DFT results

Q: What does r²SCAN give for La15Mg4In (P4/mmm)?
A: The CIE L* is 88, the color coordinate a* is -2, the b* value is 5 and the chroma C* is 5.

Task: estimate the DD-RSH-CAM result for PdO2 (R-3m) (keeping the NiO2 lattice).
Answer: calculated energy band gap 3.7 eV

In the lab, Mg(H2SO4)2(HSO4)2 (P21/c) shows a volume of 11.04 Å³/atom (diffraction).
Q: What does r2SCAN+rVV10 give for Mg(H2SO4)2(HSO4)2 (P2_1/c)?
A: The atomic volume is 11 Å^3/atom.

Q: What does r²SCAN give for Fe6IrGa (R-3m) (remark: metallic, and in good metals electrons carry most of the heat)?
A: The bulk/shear modulus ratio is 2.59, the longitudinal acoustic velocity is 5.24 km/s, the transverse sound velocity is 2.65 km/s, the Debye sound velocity v_D is 2.97 km/s, the Debye temp. is 380 K and the minimal lattice thermal conductivity (k_min) is 1.1 W/(m K).